Computed values

formula; space group; system; expt.; theory; result
RbCuMnCl5; C2/c; -; -; r2SCAN+U+rVV10; "field gradient Vzz (Rb) 3.57 ×10²¹ V/m²; field gradient's asymmetry (Rb) 0.12; quadrupole coupling size (Rb) 11.5 MHz; highest NQR line (Rb) 5.77 MHz; field gradient Vzz (Cu) -14.7 ×10²¹ V/m²; field gradient's asymmetry (Cu) 0.00"
Rb2AsS3; C2/m; -; -; DFT-r2SCAN; "density 2.74 g/cm³; energy above competing phases 35 meV/atom; cohesive energy 3.14 eV/atom"
benchrotrene (C9H6CrO3); P21/m; missing oxygen atom (v_O), site 4f at 0.43 0.06 0.28; -; r2SCAN+rVV10 with HSE06 band edges; "unpaired electrons (charge 0) 0.00; unpaired electrons (charge -1) 1"
AlZnNOF6; Pnma; -; -; HSE06+D3; formation energy -2.36 eV/atom
NpBrCl4; P-1; -; -; r2SCAN+rVV10 shifted to the HSE06 gap; "theoretical onset above band gap 0.06 eV; onset of direct absorption at 10 per μm 2.64 eV; direct absorption at 589 nm 7.6 per μm; efficiency of an ideal solar cell 0.5 μm thick by direct absorption 24.6 %"
Fe2Mg3O5; P-1; -; Mg0.6Fe0.4O (alloy, magnesiowustite): bulk modulus 157 GPa (powder, isothermal, static compression); r2SCAN+U; bulk modulus 171 GPa
rhombohedral dibismuth tritelluride; -; -; shear modulus 18 GPa (polycrystal, 300 K, resonant ultrasound), Young's modulus 32.4 GPa (single crystal, bulk, nanoindentation); r2SCAN+rVV10; "shear modulus 18 GPa; Young's modulus 45 GPa"
Sn2LiF5; Cc; -; -; DFT-r2SCAN; volume 14.9 Å³/atom